According to r²SCAN+rVV10, cubic Ta(110) grown on orthorhombic La2TiO5(001), coincidence cell 2 has a shortest distance across the interface of 1.99 Å and an interfacial dipole of 2.79 eV.
At the vdW-DF3-opt2 level, B20 FeGe in P213 shows an atomic volume of 12 Å3/atom. In experiments on FeGe (P213), the volume is 12.89 Å³/atom (diffraction).
At the r²SCAN + SOC level, p-type carriers in LaCuTeS in #14 (remark: The undoped crystal's own electrons and holes change the coefficient by 10 μV/K or more up to 10¹⁸ per cm³ at 600 K and up to 10¹⁹ at 900 K, and the second set's often at heavier doping and lower temperature too. Those values hang on the gap, and on giving electrons and holes the same relaxation time. r2SCAN usually makes a gap too narrow. HSE06 gives these bands a gap of 0.87 eV) shows a largest ratio of power factor to scattering time at room temperature of 4.1 ×10¹⁰ W/(m K² s), a largest ratio of power factor to scattering time at 600 K of 13 ×10¹⁰ W/(m K² s) and a largest ratio of power factor to scattering time at 900 K of 22 ×10¹⁰ W/(m K² s).
According to r²SCAN, TiCoNiAl in F-43m has a modulus of rigidity of 110 GPa, an elastic modulus (E) of 274 GPa, a Poisson's ratio σ of 0.24, a ρ of 6.37 g/cm^3, a bulk modulus (K) of 175 GPa and a universal anisotropy index (5G_V/GR + KV/KR − 6) of 0.40.
At the r²SCAN+rVV10 with HSE06 band edges level, the cubic InAs(110)/cubic CdS(110) heterojunction shows a VBO (InAs − CdS) of 1.39 eV.
At the r²SCAN level, MgPdAu6 in #187 shows a DOS at the Fermi level of 0.36 per eV per atom.
According to r²SCAN, La5In in #189 has a maximum ρλ over the transport axes of 21.0 ×10⁻¹⁶ Ω m².
At the Boltzmann equation in r²SCAN+rVV10 level, GaSn2Sb in #122 (remark: without scattering by electrons; metallic, and in good metals electrons carry most of the heat; the lattice part leaves out scattering by electrons, so may be too high) shows a lattice thermal conductivity anisotropy ratio κ_max/κ_min at room temperature (BTE, r2SCAN) of 1.08, a smallest eigenvalue of the κL tensor at room temperature (r2SCAN-BTE) of 11.63 W m⁻¹ K⁻¹ and a r2SCAN BTE lattice thermal conductivity at room temperature, averaged over x, y and z of 12.26 W m⁻¹ K⁻¹.
According to r²SCAN, NiRh4IrGa2 in #123 has a computed VBM–CBM gap of 0.0 eV.
At the r²SCAN+rVV10 level, C10H12F2O2S in #4 shows a sulfur electric field gradient (Vzz) of -19.6 ×10²¹ V/m², an EFG asymmetry parameter η at the S site of 0.33, an absolute value of eQV_zz/h at the sulfur nucleus of 33.0 MHz and a highest S NQR frequency of 16.8 MHz.
According to r²SCAN+U, FePtGaO6 in #163 has an iron electric field gradient (Vzz) of -0.29 ×10²¹ V/m², an EFG asymmetry parameter η at the Fe site of 0.00, a gallium electric field gradient (Vzz) of 1.74 ×10²¹ V/m², an EFG asymmetry parameter η at the Ga site of 0.00, an absolute value of eQV_zz/h at the gallium nucleus of 7.17 MHz and a highest Ga NQR frequency of 3.59 MHz.
According to r²SCAN, Sc2MgB6 in #191 (remark: metallic, and in good metals electrons carry most of the heat) has a Wiedemann–Franz estimate of κe at room temperature of 53 W m⁻¹ K⁻¹, a Pugh's ductility index (B/G) of 0.99, a longitudinal elastic wave velocity (vl) of 11.3 km/s, a transverse sound velocity of 7.41 km/s, a Debye sound velocity vD of 8.11 km/s, a θ_Debye of 1125 K and a minimum lattice thermal conductivity of 3.2 W m⁻¹ K⁻¹.
According to HSE, Ge3Se4 (110) in #12 (14.3 Å film) has a density of electronic states g(E) within roughly 0.2 eV on either side of the Fermi level of 0.160 states/eV per atom.
At the r²SCAN level, Sr2LaCu2GaO7 in #46 shows a 5d-projected electron count per La site in the occupied bands of 1.2, a barycentre of the filled part of the La 5d band referenced to the valence band edge Ev of -3.46 eV, a 4f-projected electron count per La site in the occupied bands of 0.3, a barycentre of the filled part of the La 4f band referenced to the valence band edge Ev of -2.22 eV, a 3d-projected electron count per Cu site in the occupied bands of 9.2 and a barycentre of the filled part of the Cu 3d band referenced to the valence band edge Ev of -2.57 eV.
At the r²SCAN shifted to the HSE06 gap level, Ca2LaTaO6 in Pc shows a n(0) of 1.97, an optical permittivity ε_opt of 3.89, a real part of the complex refractive index at 589 nm of 2.01, a zero-frequency electronic birefringence Δn(0) of 0.034, a birefringence (λ = 589 nm) of 0.037 and a constringence of 40.
According to r²SCAN, AgCO2 in P21/c has a convex hull distance ΔE_hull of 186 meV atom⁻¹, an E_coh of 4.88 eV per atom and a ρ of 5.19 g/cm^3.
According to r²SCAN+rVV10, Ge0.09Se0.81S0.1 glass (remark: a learned potential made the glass; this method failed its lab check; its conductivities tend to be low) has a harmonic Allen-Feldman heat conductivity at room temperature of 0.128 W m⁻¹ K⁻¹ and a thermal diffusivity (300 K) of 0.100 mm²/s.
According to r²SCAN+U, MnTi4(PO4)6 in R-3 has a Pugh's ductility index (B/G) of 2.02, a longitudinal elastic wave velocity (vl) of 7.96 km/s, a transverse sound velocity of 4.34 km/s, a Debye sound velocity vD of 4.84 km/s, a θ_Debye of 617 K and a minimum lattice thermal conductivity of 1.7 W m⁻¹ K⁻¹.
At the PBEsol+DMFT level, CsYMnBr6 in P312 shows a maximum PM-phase persistent d-shell moment of 4.879 μB and a largest instantaneous d-shell moment m_inst of 4.891 μB.
According to r²SCAN, Ce2Pt8P in #38 has a ρ of 15.4 g/cm^3.
At the r²SCAN with HSE06 band edges level, P_Zn in indium gallium zinc oxide (ZnInGaO4) in #160 (in the growth that favours it most) (remark: further charges may be stable) shows a formation energy (charge +3, Fermi level at VBM) of -7.25 eV.
According to r²SCAN, Er2CuGe4O12 in P-1 has a ρ of 5.91 g/cm^3 and an E_hull (compound itself excluded from the hull) of 37 meV atom⁻¹.
At the r²SCAN with HSE06 band edges level, Fe_i in tungsten trioxide (WO3) in #14 (remark: further charges may be stable) shows a (4+/3+) CTL above the VBM of 0.88 eV, a (4+/3+) CTL below the CBM of 2.20 eV, a (3+/2+) CTL above the VBM of 2.52 eV, a (3+/2+) CTL below the CBM of 0.57 eV, a (2+/+) CTL above the VBM of 2.77 eV and a (2+/+) CTL below the CBM of 0.32 eV.
According to r²SCAN, Li2BaY2Sc2Te6 in #166 has a ρ of 5.34 g/cm^3, an E_hull (compound itself excluded from the hull) of 66 meV atom⁻¹ and a density of states at the Fermi level of 0.44 per eV per atom.
At the r²SCAN level, LaCu7O12 (100) in #204 (a half layer of O termination above 2 O and 4 Cu) shows an E_vac − EF of 6.3 eV.
According to r²SCAN with HSE06 band edges, Cr_Ca in ordered Sr0.8Ca0.2O in #87 (in the growth that favours it most) (remark: further charges may be stable) has a formation energy (charge +4, Fermi level at VBM) of -5.06 eV, a formation energy (charge +3, Fermi level at VBM) of -4.61 eV, a formation energy (charge +2, Fermi level at VBM) of -3.48 eV, a formation energy (charge +1, Fermi level at VBM) of -1.76 eV and a formation energy (charge 0, Fermi level at VBM) of 1.43 eV.
At the r²SCAN+rVV10 level, ordered Hf0.5Zr0.5Se3 in #6 shows a CBM effective mass of 0.39 m₀.
According to r²SCAN+rVV10 and r²SCAN, Cd4TeSe3 in Pmm2 has a Fröhlich polaron constant α of conduction electrons of 0.339, an e⁻ polaron binding energy of 8.2 meV, an electron polaron effective mass of 0.094 m₀, a Fröhlich polaron coupling constant for holes of 0.842, a polaronic binding energy of a hole of 21 meV and an average longitudinal optical (LO) phonon energy of 24 meV.
According to r²SCAN, ordered CaSe0.25S0.75 in #123 has a Pugh's ductility index (B/G) of 1.42, a longitudinal elastic wave velocity (vl) of 6.24 km/s, a transverse sound velocity of 3.76 km/s, a Debye sound velocity vD of 4.15 km/s, a θ_Debye of 430 K and a minimum lattice thermal conductivity of 0.92 W m⁻¹ K⁻¹.
At the r²SCAN + SOC level, stannite Cu2CdGeTe4 (remark: The undoped crystal's own electrons and holes change the coefficient by 10 μV/K or more up to 10¹⁹ per cm³ at 300 K, up to 10²⁰ at 600 K and up to 10²⁰ at 900 K, and the second set's often at heavier doping and lower temperature too. Those values, of which some even have their sign reversed, hang on the gap, and on giving electrons and holes the same relaxation time. r2SCAN usually makes a gap too narrow. HSE06 gives these bands a gap of 0.48 eV) shows an undoped electrical conductivity over relaxation time at room temperature of 0.90 ×10¹⁸ per Ω m s, an undoped electrical conductivity over relaxation time at 600 K of 2.8 ×10¹⁸ per Ω m s and an undoped electrical conductivity over relaxation time at 900 K of 5.3 ×10¹⁸ per Ω m s.
According to GGA-PBEsol, La2Hf2O7 in P21 has a computed VBM–CBM gap of 4.3 eV. In experiments on La2Hf2O7 (Fd-3m), the band gap is 5.6 eV (film, photoconductivity).
At the MACE-MPA-0 (machine-learned potential) level, TiFe2Cd in #123 (remark: without LO-TO splitting) shows a highest optical phonon frequency at Γ of 240 cm-1.